| crystal | symmetry | method | volume [Å³/atom] | experiment |
|---|---|---|---|---|
| BaIn2O4 | P21/m | DFT (r2SCAN) | 15.7 | BaIn2O4 (P21/c): volume 14.68 Å³/atom (diffraction) |